Simulation summary

| Formula | Space group | System | Method | Remark | Result | measured |
|---|---|---|---|---|---|---|
| semi-Heusler MnCuSb | - | - | DFT (r2SCAN) | - | single-crystal elastic constant C11 124 GPa; single-crystal elastic constant C12 64.1 GPa; single-crystal elastic constant C44 47.7 GPa | - |
| Cs2Si(OH)6 | R-3 | - | r²SCAN shifted to the HSE06 gap | - | zero-frequency electronic refractive index 1.57; high-frequency dielectric constant 2.46; RI at 589 nm 1.58; Δn (long-wavelength limit) 0.007; birefringence (λ = 589 nm) 0.008; Abbe no. 68 | - |
| monoclinic Cs$_3$Tb$_2$DyS$_6$ | No. 12 | Zr at the Tb position | r²SCAN+rVV10 with HSE06 band edges | further charges may be stable | non-4f unpaired-electron count for net charge +1 0.00; non-4f unpaired-electron count for net charge 0 1 | - |
| amorphous Al$_{27.3}$La$_{10.3}$Si$_2$O$_{60.4}$ | - | - | r²SCAN+rVV10 | a learned potential made the glass | volumetric mass density 4.200 g/cm3; Young's modulus 119.416 GPa; average cation coordination 5.229; mean bond distance 2.064 Å; formation energy relative to the pure elements -3.374 eV atom⁻¹ | - |
| Fd$\bar{3}$m ZnGa$_2$O$_4$ (111) covered by P3$_1$21 BaZnO$_2$ (0001) | - | - | r²SCAN+rVV10 with HSE06 band edges | - | valence-band edge of BaZnO$_2$ above that of ZnGa$_2$O$_4$ 1.37 eV; conduction-band edge of BaZnO$_2$ above that of ZnGa$_2$O$_4$ 0.927 eV | - |
| B4 MgSe | - | Se vacancy | hybrid DFT (HSE06) | - | transition level (2+/0) above E$_v$ 2.09 eV; transition level (2+/0) below E$_c$ 1.59 eV | - |
| CsKTeSe | P3m1 | -1.2% uniaxial strain along [11-20] | PBEsol0 | - | calculated VBM–CBM gap 2.08 eV | - |
| Ca2Cu4GaGe3 | P-4m2 | - | DFT (r2SCAN) | - | absorption cross section per particle volume (C$_{abs}$/V) for a small sphere immersed in water, 400 to 700 nm 28 μm²/μm³; absorption cross section per particle volume (C$_{abs}$/V) for a small sphere immersed in water, 700 to 1350 nm 5.0 μm²/μm³ | - |
| orthorhombic PbIn$_2$S$_4$ | No. 62 | - | DFT (r2SCAN) | - | shear modulus G 28 GPa; Young's modulus 74 GPa | - |
| cubic Rb$_2$CaHgF$_6$ | No. 225 | - | DFT (r2SCAN) | - | average QTAIM atomic volume of Rb 26.8 Å3; average QTAIM atomic volume of Ca 11.2 Å3; average QTAIM atomic volume of Hg 17.5 Å3; average QTAIM atomic volume of F 16.6 Å3 | - |
| orthorhombic Ta$_2$NiAs | No. 38 | - | DFT (r2SCAN) | - | interband contribution to ε$_2$ at 0.5 eV 43; interband contribution to ε$_2$ at 0.75 eV 31; interband contribution to ε$_2$ at 1 eV 27; interband contribution to ε$_2$ at 1.25 eV 27; interband contribution to ε$_2$ at 1.5 eV 29; interband contribution to ε$_2$ at 2 eV 24 | - |
| orthorhombic Y$_3$AsO$_7$ | No. 63 | - | DFT (r2SCAN) | - | atomic volume 12.4 Å^3/atom | - |
| orthorhombic RbCu$_2$Br$_3$ | No. 63 | holes | r²SCAN + SOC | The holes are so heavy that they may hop rather than move in bands, which the calculation assumes | Seebeck coefficient at 300 K and a carrier concentration of 1e+18 cm⁻³ 768 uV/K; Seebeck coefficient at 300 K and a carrier concentration of 1e+19 cm⁻³ 569 uV/K; Seebeck coefficient at 300 K and a carrier concentration of 1e+20 cm⁻³ 372 uV/K; Seebeck coefficient at 300 K and a carrier concentration of 1e+21 cm⁻³ 182 uV/K | - |
| orthorhombic ScRhCuAu | No. 47 | - | DFT (r2SCAN) | - | ρ × λ (worst axis) 35.2 ×10⁻¹⁶ Ω m² | - |
| orthorhombic BaHgSe$_2$ | No. 26 | H in an interstitial position | r²SCAN+rVV10 with HSE06 band edges | - | transition level (+/-) above E$_v$ 1.21 eV; transition level (+/-) below E$_c$ 0.36 eV | - |
| monoclinic Ni$_4$AmO$_8$ | No. 12 | - | r²SCAN+U | - | hole band mass in a direction inclined at 3° to [100] 1.7 m0; m$_h$* along b 2.7 m0; hole effective mass m$_h$* at 3° from the (001) normal 4.8 m0 | - |
| Fe2OF3 | Cmcm | - | r²SCAN+U | - | energy above hull (E$_{hull}$) 46 meV/atom; ρ$_{calc}$ 4.42 g/cm3 | - |
| monoclinic Y$_6$AgSe$_5$ | No. 12 | - | DFT (r2SCAN) | - | per-atom electron population of the occupied Ag(4d) states 9.7; DOS-weighted average of E − E$_F$ over occupied Ag 4d states -5.66 eV; per-atom electron population of the occupied Y(4d) states 2.2; per-atom electron population of the occupied Se(4p) states 4.6; DOS-weighted average of E − E$_F$ over occupied Se 4p states -4.99 eV | - |
| monoclinic ZrSe$_3$ | No. 11 | B at the Se position (site 3 of 3), sublattice concentration 1/24 | r²SCAN+D3(BJ) | - | average DOS within approximately ±0.4 eV of the Fermi level 0.139 states/eV per atom | - |
| triclinic AuTaSbS$_5$ | No. 2 | - | r²SCAN+rVV10 | - | atomic volume 23.4 Å^3/atom | - |
| amorphous Zr$_{13.4}$La$_{11.3}$Al$_{9.1}$Nb$_{2.5}$O$_{63.7}$ | - | - | r²SCAN+rVV10 | a learned potential made the glass; this method failed its lab check; its conductivities tend to be low | Allen-Feldman thermal conductivity at 300 K 0.837 W m⁻¹ K⁻¹; D$_{th}$ at 300 K 0.362 mm²/s | - |
| Cd2PCl | I-42d | (101) surface | r²SCAN+rVV10 | - | surface energy per unit area 0.43 J m-2 | - |
| tetragonal ordered Sn$_{0.25}$Ge$_{0.75}$ | No. 115 | +3.38% shear deformation between [110] and [001] | GFN1-xTB (tight binding) | - | strain energy 3.092 meV/atom; τ$_{shear}$ 1.087 GPa | - |
| hexagonal Ca$_3$AgAl$_3$Ge$_2$ | No. 189 | - | DFT (r2SCAN) | - | Al–Ge nearest-neighbor distance 2.73 Å; Ag–Al nearest-neighbor distance 2.78 Å; Ca–Ag nearest-neighbor distance 3.00 Å | - |
| orthorhombic Ba$_2$CuAg | No. 26 | - | DFT (r2SCAN) | - | absorption cross section per particle volume (C$_{abs}$/V) for a small sphere immersed in water, 400 to 700 nm 33 μm²/μm³; absorption cross section per particle volume (C$_{abs}$/V) for a small sphere immersed in water, 700 to 1350 nm 6.9 μm²/μm³ | - |
| MgFeNi2C | P4/mmm | - | DFT (r2SCAN) | - | logarithmic volume derivative of the magnetic moment 1.54 | - |
| tetragonal ordered Ba$_{0.5}$Sr$_{0.5}$Au$_2$Sn$_2$ | No. 99 | - | BLYP | - | calculated VBM–CBM gap 0.00 eV | - |
| monoclinic La$_3$Ti$_3$O$_8$Se$_2$ | No. 11 | - | r²SCAN+U shifted to the HSE06 gap | - | zero-frequency electronic refractive index 2.34; high-frequency dielectric constant 5.46; RI at 589 nm 2.63; Δn (long-wavelength limit) 0.201; birefringence (λ = 589 nm) 0.625; direct absorption edge (α = 1 μm⁻¹) 1.86 eV | - |
| Ti2NiAl | I4/mmm | - | DFT (r2SCAN) | - | plasma frequency 2.73 eV; root-mean-square Fermi velocity 2.41 ×10⁵ m/s; ρ$_0$ × λ 17.3 ×10⁻¹⁶ Ω m²; lowest Drude plasma frequency 1.98 eV; highest plasma frequency ω$_p$ in any direction 3.03 eV; product of resistivity and electron mean free path along the most favourable axis 14.4 ×10⁻¹⁶ Ω m² | - |
| monoclinic C$_5$H$_9$Br$_3$O$_2$ | No. 11 | - | r²SCAN+rVV10 | - | atomic volume 11.5 Å^3/atom | volume 12.51 Å³/atom (240 K, diffraction) |
| HoCo2Ge2 | I4/mmm | - | DFT (r2SCAN) | 4f moments left out | logarithmic volume derivative of the magnetic moment 3.92; bulk modulus B 125 GPa | - |
| Ba2Mn(PO4)2 | P21/c | - | r²SCAN+U | - | vibrational free energy at 50 K 77 meV/atom; vibrational free energy at 100 K 75 meV/atom; vibrational free energy at 200 K 62 meV/atom; vibrational free energy at 298 K 43 meV/atom; vibrational free energy at 600 K -50 meV/atom; vibrational free energy at 1000 K -227 meV/atom | - |